First-principles data

PW91 gives periclase (MgO) (at p = 3 GPa) a theoretical VBM–CBM gap of 4.47 eV. Measurements on MgO (rock salt, Fm-3m) at ambient pressure find a band gap of 7.83 eV.

PET-OMat-S (machine-learned potential) gives the (100) surface of LaPtNiSi2 (I4mm) (6.3 Å film) an E_surf of 1.22 J m-2.

r²SCAN gives rock-salt ScP (Fm-3m, cubic) (at p = 8 GPa) a volume per atom of 17.6 A^3/atom. Experiment gives ScP (Fm-3m) at ambient pressure a volume of 18.74 Å³/atom (diffraction).

r²SCAN gives C3 Hf1 Nb1 W1 (P3m1, trigonal) a formation energy per atom of -0.58 eV atom⁻¹.

GGA-PBE predicts that B2 YTl has a compression modulus of 56 GPa.

r²SCAN predicts that Al1 Sr1 Zn1 (P63/mmc, hexagonal) has a formation energy per atom of -0.24 eV atom⁻¹.

HSE predicts that C4 Ca1 N4 Se4 Zn1 (P1, triclinic) has a theoretical smallest valence-to-conduction band separation at the same k-point of 4.23 eV.

GGA-PBE predicts that Au2 Ir1 Pt1 (P-6m2, hexagonal) has a formation energy per atom of 0.25 eV atom⁻¹.

r²SCAN predicts that Cr1 Na1 Se2 (R-3m, rhombohedral) has an electron density-of-states effective mass of 1.15 mₑ, a minimum directional electron effective mass of 0.46 mₑ, a largest principal value of the conduction-band effective mass tensor of 0.72 mₑ, an energy separation to the next conduction band at the CBM of 1.13 eV, a valence-band DOS effective mass of 2.47 mₑ and a minimum eigenvalue of the hole effective-mass tensor of 1.55 mₑ.

r²SCAN gives Cu1 Hg1 Se2 Tl1 (Pnma, orthorhombic) a net magnetization of 0.00 μB/atom.

PBEsol, quasi-harmonic to first order predicts that C2 Os1 Pr1 (Amm2, orthorhombic) has an average linear thermal expansion coefficient at 300 K (PBEsol) of 6.2 ppm/°C, a PBEsol mean coefficient of linear thermal expansion (CLTE) between 300 and 1000 K of 6.9 ppm/°C and a GGA-PBEsol mean Grüneisen coefficient at 300 K of 1.29.

GGA-PBEsol gives rutile VO2 (P42/mnm, tetragonal) a net magnetization of 0.33 μB/atom.

GGA-PBEsol gives Mg2 Sb2 Sr1 (P-3m1, trigonal) (ε_biax = -2% in the (0001) plane) a lowest ω_opt(Γ) (< 0 if imaginary) of 76.40 cm⁻¹, a directionally averaged lattice thermal conductivity κL at 300 K of 6.691 W/(m·K), a phonon thermal conductivity κph in the plane normal to c at 300 K of 6.502 W/(m·K), a κph ∥ c at 300 K of 7.071 W/(m·K) and an isotopically pure lattice thermal conductivity κ_pure at 300 K, averaged over x, y and z of 6.791 W/(m·K).

HSE06 with spin-orbit coupling gives 3R-ZrCl2 a spin splitting at the bottom of the conduction band with the HSE06 hybrid functional of 22 meV, an Eg (HSE06+SOC) of 1.35 eV, a HSE06 spin-splitting energy ΔE at the VBM of 43 meV, an Eg^dir − Eg (HSE06+SOC) of 0.70 eV and a HSE06 VBM valley splitting of 43 meV.

r²SCAN with spin-orbit coupling predicts that Pt1 Se1 Sn1 (P213, cubic) has a r²SCAN spin-splitting energy ΔE at the VBM of 128 meV, a CBM spin splitting (r2SCAN) of 28 meV and a valley splitting at the valence band maximum (r2SCAN) of 128 meV.

GGA-PBEsol predicts that ordered Al0.5Ga0.5N (R-3m, rhombohedral) has a C33 of 588.4 GPa, a C44 of 146.3 GPa, a VRH Poisson's ratio of 0.211, a longitudinal sound speed in the polycrystalline material of 9.103 km/s, a S-wave velocity of the polycrystalline material of 5.508 km/s and a ΘD (elastic) of 876.3 K.

GGA-PBEsol predicts that AlB2-type TaB2 (P6/mmm) has an electron MFP at 300 K of 6.647 nm.

HSE (33% exact exchange) defect energies in mass action predicts that 10^15.8 cm⁻³ As-doped CdTe from growth at 700 °C and anion share 0.3 has a log10 of the hole concentration in cm⁻³ of 15.80, a log₁₀(compensating charge density/cm⁻³) of 12.79 and a chemical-potential supersaturation of -0.938 eV.

HSE gives SbBrF2 (Pmn21) a theoretical VBM–CBM gap of 4.97 eV.

r²SCAN+rVV10 predicts that TlMg2Br6 (P-1) has a mass density of 4.62 g/cm3, a signed distance to the hull of all other phases (positive above) of 95 meV per atom and an atomization energy per atom of 2.94 eV atom⁻¹.

r²SCAN+rVV10 with independent particles and r²SCAN+rVV10's gap predicts that As2 Li4 Sr1 (R-3m, rhombohedral) has an ion-clamped dielectric constant within the independent-particle approximation (IPA) of 7.58 and a variation of the optical absorption onset with polarisation of 0.14 eV.

r²SCAN gives Pt2 Si1 Y1 (Cmcm, orthorhombic) a mass density of 12.16 g/cm3, a signed distance to the hull of all other phases (positive above) of 18 meV per atom, an atomization energy per atom of 6.26 eV atom⁻¹ and a N(EF) of 0.29 per eV per atom.

GGA-PBEsol predicts that HfTaC2 (P4/mmm) has an electronic density of states near the Fermi level (within about 0.4 eV) of 0.259 states/eV per atom, a VRH shear modulus G of 216.2 GPa, a Young's modulus (Voigt–Reuss–Hill average) of 523.2 GPa, a highest Γ-point phonon frequency of the simulation cell of 639.1 cm⁻¹, a VRH Poisson's ratio of 0.210 and a longitudinal sound speed in the polycrystalline material of 6.526 km/s. As measured, HfTaC2 (alloy, Fm-3m) has a Young's modulus of 559.3 GPa.

optB88-vdW predicts that a (110)-oriented film of Ta1 Te4 (≈9 Å thick, Te → Se substitution at the outermost Te sites) has an electron work function of 4.29 eV.